DFT results

According to r2SCAN+U, MgMn5TiP6O24 (space group P1, no. 1) has a μ_0M of 0.33 T.

At the r2SCAN+rVV10 level, C12H12Cl4N2O2Pu (space group P-1) shows a μ_0M of 0.058 T.

At the r2SCAN level, VTaO4 (space group Cmmm, no. 65) shows a μ_0M of 0.00 T and an energy of the lowest non-ferromagnetic order relative to the ferromagnetic state of -9 meV per magnetic atom.

According to r2SCAN, Co2FeTi (space group P4/mmm, no. 123) has a μ_0M of 1.34 T and a degree of spin polarisation at the Fermi energy of 38 %.

At the r2SCAN level, Ga2Sr6N (space group Fm-3m, no. 225) shows a μ_0M of 0.10 T and a degree of spin polarisation at the Fermi energy of -44 %.

At the r2SCAN+U level, EuCr(PO4)2 (space group C2/c) shows a μ_0M of 0.73 T and a degree of spin polarisation at the Fermi energy of 100 %.

According to r2SCAN+rVV10, GdYAs2 (space group R-3m) has a μ_0M of 0.82 T and a degree of spin polarisation at the Fermi energy of 36 %.

At the r2SCAN level, MgHf2Zr2 (space group Cmcm) shows a μ_0M of 0.060 T and a degree of spin polarisation at the Fermi energy of -20 %.

At the r2SCAN+U level, Mn4P3O12 (space group Cc, no. 9) shows a μ_0M of 0.73 T.

According to r2SCAN, PtGdAs (space group P63/mmc, no. 194) has a μ_0M of 1.34 T and a degree of spin polarisation at the Fermi energy of 34 %.

At the r2SCAN+rVV10 level, Hf3MnSe8 (space group R-3m, no. 166) shows a μ_0M of 0.12 T and a degree of spin polarisation at the Fermi energy of 51 %.

At the r2SCAN+U level, PuNiCeO6 (space group P-31c, no. 163) shows a μ_0M of 0.39 T.

According to r2SCAN, Na3Np2VN6 (space group C2/m) has a μ_0M of 0.30 T.

At the r2SCAN+U level, BaCu4O4 (space group P4/nbm) shows a μ_0M of 0.18 T and a degree of spin polarisation at the Fermi energy of -100 %.

At the r2SCAN+U+rVV10 level, CrHgBr3 (space group R-3, no. 148) shows a μ_0M of 0.23 T.

According to r2SCAN, V4SnSe8 (space group F-43m, no. 216) has a μ_0M of 0.31 T.

At the r2SCAN level, Hf5MnCo4 (space group P4/mmm) shows a μ_0M of 0.24 T and a degree of spin polarisation at the Fermi energy of 62 %.

According to r2SCAN+U, CrY2SbO7 (space group Imma, no. 74) has a μ_0M of 0.26 T. In the lab, CrY2SbO7 (pyrochlore, Cr/Sb disordered, Fd-3m) shows a saturation moment per atom of 0.2355 μB (powder, in a saturating field, SQUID magnetometry).

At the r2SCAN+U level, NiMnV4O12 (space group C2) shows a μ_0M of 0.33 T.

At the r2SCAN+rVV10 level, Ba3PuSe7 (space group Imm2) shows a μ_0M of 0.14 T.

At the r2SCAN+U level, MoLiO2 (space group R-3m, no. 166) shows a μ_0M of 0.00 T and an energy of the lowest non-ferromagnetic order relative to the ferromagnetic state of -228 meV per magnetic atom.

According to r2SCAN, Ag4RuLa5 (space group P4/mmm, no. 123) has a μ_0M of 0.017 T and a degree of spin polarisation at the Fermi energy of -3 %.

According to r2SCAN, BaLa3In2 (space group Pm) has a μ_0M of 0.054 T and a degree of spin polarisation at the Fermi energy of 41 %.

At the r2SCAN level, Pt3Ni (space group Cmmm, no. 65) shows a μ_0M of 0.33 T and a degree of spin polarisation at the Fermi energy of -16 %.

At the r2SCAN level, Cu2CeLiP2 (space group P-3m1, no. 164) shows a μ_0M of 0.12 T and a degree of spin polarisation at the Fermi energy of 84 %.

At the r2SCAN+U level, Rb2NaNpF6 (space group C2/m) shows a μ_0M of 0.25 T.

At the r2SCAN level, NbAmNa5P4 (space group Cc, no. 9) shows a μ_0M of 0.30 T.

At the r2SCAN level, Mn2Cu4InSn (space group R-3m) shows a μ_0M of 0.80 T and a degree of spin polarisation at the Fermi energy of -9 %.

At the r2SCAN+U level, CrMgF5 (space group P21/c, no. 14) shows a μ_0M of 0.42 T.

According to r2SCAN, Pt3Rh2Ni4 (space group C2/m, no. 12) has a μ_0M of 0.64 T and a degree of spin polarisation at the Fermi energy of -57 %.

At the r2SCAN+rVV10 level, PaOI2 (space group R3m, no. 160) shows a μ_0M of 0.11 T.

At the r2SCAN level, Mg2Ag2AsO6 (space group C2/m, no. 12) shows a μ_0M of 0.073 T and a degree of spin polarisation at the Fermi energy of -15 %.